First-principles data

Calculations on valence-band holes in BiIn3S6 (P2_1/m, monoclinic) with r2SCAN + spin-orbit coupling yield a S (600 K, doping 1e+18 cm⁻³) of 674 μV/K, a S (600 K, doping 1e+19 cm⁻³) of 476 μV/K and a S (600 K, doping 1e+20 cm⁻³) of 279 μV/K. With r2SCAN+rVV10, we obtain for Rb6CaTe4 (P63mc) an energy above the convex hull of 0.0 meV/atom, a cohesive energy per atom of 2.90 eV atom⁻¹, a density ρ of 3.49 g/cm3 and a ΔE_f with SOC of -1.331 eV atom⁻¹. Calculations on Co incorporated on the Ga sublattice in Ag2Ga2TeS3 (C2, monoclinic) with r2SCAN with HSE06 band edges yield a zero-phonon line (ZPL) for electron capture at q = 0 of 1.14 eV, a relaxation energy for electron capture in charge state 0 of 0.13 eV, a PL peak position for radiative electron capture by the 0 charge state of 1.01 eV and an emission bandwidth at 300 K for electron capture by a center of charge 0 of 0.20 eV. With r2SCAN+U+rVV10, we obtain for Tl2NiAs2O6 (P-1, triclinic) an energy above the convex hull of 168 meV/atom, a density ρ of 6.51 g/cm3 and a ΔE_f with SOC of -1.099 eV atom⁻¹. With r2SCAN, we obtain for SrAlF6 (R-3m, rhombohedral) a density ρ of 3.94 g/cm3. Calculations on chalcopyrite magnesium silicon phosphide with HSEsol yield a computed direct band gap of 1.84 eV, a density ρ of 2.32 g/cm3 and a decomposition energy ΔE_d (compound minus competing phases) of -65 meV/atom. As measured, it has a band gap of 2.34 eV (chalcopyrite, UV-vis-NIR transmittance) and a density of 2.296 g/cm³ (chalcopyrite, X-ray). With r2SCAN, we obtain for NaSb3O4Cl2 (Amm2, orthorhombic) an electron effective mass m* of 0.62 m_0. With r2SCAN, we obtain for Ba2Pd4CuGa3 (P-4m2) (remark: metallic, and in good metals electrons carry most of the heat) a B/G ratio of 4.24, a longitudinal acoustic velocity of 3.63 km s⁻¹, a sound velocity v_T (shear mode) of 1.54 km s⁻¹, a mean sound velocity v_m of 1.74 km s⁻¹, a Debye temperature θ_D of 188 K and a glass limit of κ_lat of 0.49 W m⁻¹ K⁻¹. Calculations on Cs2Ag2BaCl6 (C2/m, monoclinic) with r2SCAN+rVV10 shifted to the HSE06 gap yield a RI at 589 nm (along c) of 1.70, a b-axis refractive index at 589 nm of 1.71 and a refractive index along a* (λ = 589 nm) of 1.76. Calculations on BC2N (R3m, rhombohedral) with r2SCAN yield a formation enthalpy of -0.4 eV atom⁻¹. Calculations on holes in InAlSb2 (I-42d) with HSE06 + spin-orbit coupling yield a highest power factor normalised by the relaxation time at 900 K with a Seebeck coefficient of magnitude no less than 100 microvolts per K of 29 ×10¹⁰ W/(m K² s). Calculations on conduction electrons in Ba3SrMg4F16 (Cm, monoclinic) with HSE06 + spin-orbit coupling yield a S (600 K, doping 1e+18 cm⁻³) of -504 μV/K, a S (600 K, doping 1e+19 cm⁻³) of -308 μV/K and a S (600 K, doping 1e+20 cm⁻³) of -131 μV/K. Calculations on C14H10Cl2Cu2N4 (P2_1/c, monoclinic) with r2SCAN+rVV10 yield a C46 of 3.2 GPa. Calculations on Nb6GaBi (Pm-3, cubic) with MACE-MPA-0 (machine-learned potential) yield a lowest Γ-point phonon frequency excluding acoustic modes (imaginary reported as negative) of 87.53 cm^-1. Calculations on Ba2PdIn4Ga3 (P-4m2, tetragonal) with r2SCAN yield an average QTAIM atomic volume of Ba of 28.0 Å3, an average QTAIM atomic volume of Pd of 25.1 Å3, an average QTAIM atomic volume of In of 26.1 Å3 and an average QTAIM atomic volume of Ga of 24.3 Å3. With MACE-MPA-0 (machine-learned potential), we obtain for MnFeIrSn (Pmmm, orthorhombic) a mean atomic volume of 15 Å^3/atom.